Calculated properties

| formula | space group | case | theory | result | lab value |
|---|---|---|---|---|---|
| LiO4I | I41/a | sheet, 4 layers | PBE+D3(BJ) | cleavage energy 0.3 J/m² | - |
| MgZn2-type ScTc₂ | - | - | GGA-PBEsol | resistivity at 300 K 76 μΩ cm | - |
| boron phosphate | Pc | - | PBE0 | calculated band gap 9.9 eV | - |
| K₂NaCrF₆ | P4/mmm | - | r2SCAN+U | density 3.12 g/cm³; energy above competing phases 172 meV/atom | - |
| Zr₂VB₆ | R3̄m | - | GGA-PBEsol | energy of formation -0.9 eV per atom | - |
| TiNb₆Be | Pm3̄ | - | r2SCAN meta-GGA | density 7.47 g/cm³; energy above competing phases 104 meV/atom; cohesive energy 5.83 eV/atom; states at Fermi level 1.07 per eV per atom | - |
| B2 rhodium aluminide | Pm3̄m | - | RPBE | energy of formation -1.1 eV per atom | formation enthalpy -212.7 kJ/mol (powder, direct synthesis calorimetry) |
| Ga₂SbSeBr | Cmc2₁ | - | HSE06+D3 | net moment 0.0 μB per atom | - |
| zinc-blende GaAs | F-43m | -1% uniaxial strain along [110] | WC | energy relative to the unstrained cell 0.793 meV/atom; uniaxial stress, positive in tension -1.112 GPa | - |
| zincblende zinc selenide | F4̄3m | (001) plane strained biaxially by +2% | GGA-PBE | calculated smallest direct gap 0.973 eV | unstrained ZnSe (F-43m): band gap 2.67 eV (300 K, direct) |
| K2TeO3 | P-3 | - | r2SCAN meta-GGA | net moment 0.0 μB per atom | - |
| potassium aluminate | P4₁2₁2 | - | r2SCAN meta-GGA | density 2.79 g/cm³; cohesive energy 5.33 eV/atom | - |